First-principles data

In the lab, UFeAl (P-62m) shows a formation enthalpy of -74.1 kJ/mol, or -0.256 eV/atom (high-temperature calorimetry). UFeAl (P-62m, #189) was studied in DFT (r2SCAN), where its enthalpy of formation equals -0.10 eV atom⁻¹. Within DFT (r2SCAN), SrRhF6 (R-3m) is found to have an enthalpy of formation of -2.71 eV atom⁻¹. Within revPBE+D3(BJ), CuAu-ordered Ga2AsP is found to have a cell volume per atom of 21.2 Å³/atom. Within DFT (r2SCAN), a (100)-oriented WMo7N12 surface (C2, #5) is found to have a workfunction of 4.46 eV. CuScS2 (R-3m, #166) was studied in r2SCAN+rVV10, where its enthalpy of formation equals -1.37 eV atom⁻¹. In the lab, RbCd(CO3)F (P-6c2) shows a volume of 15.23 Å³/atom (293 K, diffraction). RbCd(CO3)F (P-6c2, #188) was studied in DFT (r2SCAN), where its cell volume per atom equals 15.3 Å³/atom. Within DFT (LDA), TiWAlC (P6_3mc, #186) is found to have a D(E) averaged from about 0.2 eV below to about 0.2 eV above EF of 0.411 states/eV per atom. The (100) face of Ag2S (silver sulfide) (Cmcm, #63) (4.6 Å thin film) was studied in DFT (PBE), where its γ_surf equals 0.14 J m⁻². BaCa2Br6 (Pnma, #62) was studied in a learned potential, harmonic, on a structure that the potential relaxed and DFT didn't, where its minimum optical mode frequency at Γ from a machine-learning force field (MLFF, imaginary modes negative) equals 24 cm-1, its maximum phonon frequency at Γ from a machine-learned interatomic potential (no NAC) equals 241 cm-1, its lowest vibrational wavenumber among modes that double the unit cell (machine-learned force field, negative when imaginary) equals 15 cm-1, its frequency of the most unstable phonon mode with a machine-learned interatomic potential (negative, or 0 if all modes are stable) equals 0 cm-1, its highest phonon wavenumber calculated with a machine-learning force field equals 256 cm-1 and its average vibrational frequency calculated with a machine-learned force field equals 110 cm-1. RbErO2 (R-3m, #166) was studied in hybrid DFT (HSE06) (remark: 4f levels left out), where its calculated direct gap Eg^dir equals 5.31 eV. PbAs3 (R-3m, #166) was studied in r2SCAN+rVV10, where its enthalpy of formation equals -0.04 eV atom⁻¹. Within vdW-DF-cx, an ultrathin sheet of LaOI (lanthanum oxyiodide) (P4/nmm, #129) (2L) is found to have a cleavage energy Ecl of 0.30 J m⁻². Within DFT (PBE), the (001) surface of pyrite FeS2 (Pa-3) (5.3 Å film) (remark: doubtful: it includes the strain energy of another functional's geometry) is found to have a γ_surf of 1.24 J m⁻². Tl2Pt3S4 (R-3m) was studied in hybrid DFT (HSE06), where its calculated direct gap Eg^dir equals 1.85 eV. Within DFT (r2SCAN), Sc2CO (R-3m) is found to have a ρ_calc of 2.99 g/cm³, a formation energy ΔEcp relative to the most competing phases of 499 meV/atom and an atomization energy per atom of 6.25 eV atom⁻¹. Experimentally, unstrained ZnSe (F-43m) has a density of 5.27 g/cm³ (300 K). zinc-blende ZnSe (F-43m) (+1% biaxial strain in the (001) plane) was studied in DFT (PBEsol), where its ρ_calc equals 5.332 g/cm³, its average nearest-neighbor distance ⟨dNN⟩ equals 2.444 Å, its minimum first-shell coordination distance d_min of Zn equals 2.444 Å, its maximum distance from Zn to its first-shell neighbors equals 2.444 Å and its perpendicular strain ε⊥ along the (001) normal equals -1.212 %. Sr2As2O3Se2 (C2/c, #15) was studied in DFT (r2SCAN), where its enthalpy of formation equals -1.67 eV atom⁻¹. NaLaHf2O6 (P4/mmm, #123) was studied in DFT (PBE) (remark: doubtful), where its hole effective mass (harmonic mean over directions) equals 1.686 m_e. KAlSiS4 (I-4, #82) was studied in DFT (r2SCAN), where its magnetization M equals 0.00 μB per atom. Ca2VN3 (C2/c) (+2.25% biaxial strain in the (001) plane) was studied in DFT (PBEsol), where its static εr equals 18.5. As measured, Si (Fd-3m) at ambient pressure has a volume of 20.02 Å³/atom (298 K, diffraction). Si (silicon) (at a pressure of 6 GPa) was studied in PET-OMAD-S (machine-learned potential), where its cell volume per atom equals 18.9 Å³/atom. CsCl-type CsBr (Pm-3m) was studied in DFT (PBE), where its cell volume per atom equals 42.1 Å³/atom. LaPd2Al3 (P6/mmm, #191) was studied in DFT (PBE), where its enthalpy of formation equals -0.84 eV atom⁻¹. Within optB88-vdW, a (001)-oriented MnP-type platinum monogermanide surface (6.1 Å thin film) (remark: doubtful: it includes the strain energy of another functional's geometry) is found to have a γ_surf of 1.15 J m⁻².